crystal & symmetry & case & experimental value & theory & remark & atomic volume [Å3/atom] \\
\hline
CaV0.5Al1.5O4 & Pnma & random alloy & - & r2SCAN+U & - & 10 \\
Y5B (yttrium boride) & C2/m & - & - & HSE & doubtful: it relaxed to a cell whose proportions differ from the given one's by over 8% & 30 \\
Ca3SnSe4 & P4/mmm & at 2 GPa & - & AM05 & - & 25 \\
SnMoO5 (tin molybdenum oxide) & P21/c & - & - & r2SCAN+rVV10 & - & 12 \\
Zr6O11 (zirconium oxide) & Pmm2 & - & - & r²SCAN & - & 12 \\
Hf4NS5 & C2/m & - & - & r²SCAN & - & 18 \\
Tl2Co(SO4)2·6H2O Tutton salt & - & - & - & r2SCAN+U & - & 11 \\
MoRuZn intermetallic & I4mm & - & - & r²SCAN & - & 14 \\
RhIn0.5Al0.5 & Pm-3m & statistically disordered mixed crystal & - & r²SCAN & - & 15 \\
C3H7N3O3S & P21/c & - & volume = 10.02 Å³/atom (153 K, diffraction) & r2SCAN+rVV10 & - & 9 \\
C10H18BrNO4S & P21 & - & - & r2SCAN+rVV10 & - & 9 \\
Y3Zn2 intermetallic & Cmmm & - & - & SOGGA & - & 24 \\
Ga2TiO2 (gallium titanium oxide) & P2/m & - & - & r²SCAN & - & 15 \\
MoN (molybdenum nitride) & P63/mmc & +1.2% biaxial strain in the (11-20) plane & unstrained MoN (P63mc): volume = 10.01 Å³/atom (diffraction) & MS-PBEl & - & 10 \\
Rb2InAsBr6 & R-3 & - & - & TM & - & 34 \\
ordered Cd0.75Hg0.25S & Amm2 & -1.5% biaxial strain in the (010) plane & - & GGA-PBEsol & - & 26 \\
Sb2S5 & Ama2 & - & - & r2SCAN+rVV10 & - & 27 \\
Ti2Ge (titanium germanide) & I4/mcm & - & - & r²SCAN & - & 16 \\
C18H10N2S2 & Pmn21 & - & - & r2SCAN+rVV10 & - & 10 \\
La2Fe2CoPtB4 & C222 & +0.75% uniaxial strain along [001] & - & PET-MAD-S 1.6 (machine-learned potential) & - & 14 \\
CuGe3SbSe5 & P3m1 & - & - & HSE & - & 23 \\
MgLi4P2 (magnesium lithium phosphide) & P42/mnm & - & - & r²SCAN & doubtful: two programs disagree under PBEsol & 15 \\
Ti2Fe2Ir2AlGa & P-4m2 & 2 + 2 superlattice & - & r²SCAN & - & 13 \\
Ti5TaPd8 intermetallic & P4mm & no spin & - & r²SCAN & - & 16 \\
BaSO4 & Cmcm & - & BaSO4 (Pnma): volume = 14.46 Å³/atom (diffraction) & GGA-PBEsol & - & 17 \\
BaZn13 & Fm-3c & - & - & r²SCAN & - & 16 \\
ordered Hg0.25Zn0.75S & P-43m & P-43m order & - & PET-OMAD-S (machine-learned potential) & - & 21 \\
LiMgIn intermetallic & Cmcm & - & - & r²SCAN & - & 21 \\
TiP (titanium phosphide) & I41md & - & - & SevenNet-l3i5 (machine-learned potential) & - & 15 \\
MnScO3 (manganese scandium oxide) & P63cm & - & - & r2SCAN+U & - & 11 \\
ThSi2-type BaGe2 & I41/amd & - & volume = 27.93 Å³/atom (diffraction) & r²SCAN & - & 28 \\
Cr8B (chromium boride) & Cmcm & - & - & r²SCAN & - & 12 \\